Pt
functional: r2SCAN
resistivity at 300 K: 10 μΩ cm
measured: resistivity = 9.81 μΩ cm (fcc, 273 K)

Sr3Pd7Cu2 (R-3m, no. 166)
functional: r2SCAN
remark: metallic, and in good metals electrons carry most of the heat
bulk over shear modulus: 2.64
longitudinal sound speed: 4.25 km/s
transverse sound speed: 2.13 km/s
mean sound speed: 2.39 km/s
Debye temperature: 267 K
minimum lattice thermal conductivity: 0.67 W/(m K)

Pd7Al (Fm-3m)
functional: r2SCAN
volume: 15 Å³ per atom

TaNi4Al3 (R-3m, no. 166)
functional: r2SCAN
nearest neighbours (Ni–Al): 2.50 Å
nearest neighbours (Ta–Ni): 2.54 Å

ordered Cd0.25Zn0.75Se (P-43m, no. 215), V(Zn) defect, growth conditions giving the lowest defect formation energy
functional: r²SCAN with HSE06 band edges
formation energy with Fermi level in mid gap: 1.30 eV

Zr2Se3 (C2/m, no. 12)
functional: HSE06
calculated band gap: 0.0 eV

CrTa2Te2Se4 (Pc, no. 7)
functional: HSE06
calculated band gap: 0.0 eV

Ac3Os (C2/m, no. 12)
functional: anisotropic Eliashberg theory in r²SCAN
superconducting temperature by anisotropic Eliashberg theory in r2SCAN: 0.6 K

Sm-type Y (R-3m)
functional: r2SCAN
remark: metallic, and in good metals electrons carry most of the heat
bulk over shear modulus: 1.49
longitudinal sound speed: 4.20 km/s
transverse sound speed: 2.50 km/s
mean sound speed: 2.77 km/s
Debye temperature: 256 K
minimum lattice thermal conductivity: 0.49 W/(m K)
measured: Y (P63/mmc): longitudinal speed of sound = 4.38 km/s, Debye temperature = 268 K (0 K, calorimetric); Y (α, P63/mmc): transverse speed of sound = 2420 m/s

BaPt5Ge3 (Cmcm)
functional: r2SCAN
states at Fermi level with spin-orbit coupling: 0.39 per eV per atom

spinel HgIn2S4
functional: r2SCAN
volume: 23 Å³ per atom
measured: volume = 22.57 Å³/atom (diffraction)

ThRhGa (P-62m, no. 189)
functional: r2SCAN
superconducting temperature at other mu star (0.10): 1.1 K
superconducting temperature at other mu star (0.16): 0.24 K

Ca2Cu3AuAs4 (P-4m2, no. 115)
functional: r2SCAN
permittivity at 633 nm (ε1): 6.7
permittivity at 633 nm (ε2): 12

GaNbO4 (C2/m, no. 12)
functional: r²SCAN+rVV10
calculated smallest direct gap: 4.318 eV

LaCo9Si4 (I4/mcm, no. 140)
functional: r2SCAN
elastic constant (C11): 285 GPa
elastic constant (C12): 189 GPa
elastic constant (C13): 113 GPa
elastic constant (C33): 322 GPa
elastic constant (C44): 81.7 GPa
elastic constant (C66): 81.5 GPa

Rb2Co2NpS4 (C2/m)
functional: r2SCAN
site moments (Co): 2.08 μB
site moments (Np): -3.44 μB